Simulation summary

orthorhombic Mg₂GeSe₄ in Pnma
functional: DFT-r2SCAN
avg. Bader charge (Mg): 1.68 e
avg. Bader charge (Ge): 1.06 e
avg. Bader charge (Se): -1.11 e

(010) olivine-type Mg₂SnSe₄ surface, outermost layer half a layer of MgSe₂, subsurface MgSnSe₂
functional: r²SCAN+rVV10
change in distance of the outermost Mg atoms from the slab midplane on relaxation: -0.34 Å

monoclinic BaSrLaHfO₆ in Cm
functional: DFT-PBEsol
formation energy: -3.02 eV atom⁻¹

tetragonal SiO₂ in I4̄2d
functional: DFT-HSE06
calculated minimum direct band gap: 7.72 eV
calculated energy gap including spin-orbit interaction: 7.71 eV
observed: SiO2 (P42/mnm): optical gap = 8.75 eV (single crystal, 290 K, optical absorption threshold); SiO2 (phase not stated): band gap = 9.0 eV (indirect)

monoclinic Co₃IrSe₈ in C2/m
functional: r²SCAN+rVV10
resistivity × MFP, worst axis: 25.9 ×10⁻¹⁶ Ω m²

monoclinic MnHP₂O₇ in P2₁/c
functional: r²SCAN+U
energy above the ground-state hull: 0.0 meV per atom
volumetric mass density: 3.10 g/cm3

RuB₂ (001) on top of cubic ZrO₂ (111), lattice match 2
functional: r²SCAN+rVV10
shortest film–substrate distance: 2.12 Å
interface dipole: -0.552 eV

YAgP2S6 in P-31c
functional: r²SCAN+rVV10
avg. Bader charge (Ag): 0.44 e
avg. Bader charge (Y): 2.03 e
avg. Bader charge (P): 1.34 e
avg. Bader charge (S): -0.86 e